compound; space group; functional; result; experiment
M'-type TaYO4; -; r²SCAN+D4; "lattice constant a 5.107 Å; lattice constant b 5.440 Å; lattice constant c 5.296 Å; cell angle β 96.43 degrees"; a = 5.108 Å (powder XRD, on the paper's own axes)
CsPb2F7; Cmmm; r2SCAN meta-GGA; calculated band gap with spin-orbit coupling 0.00 eV; -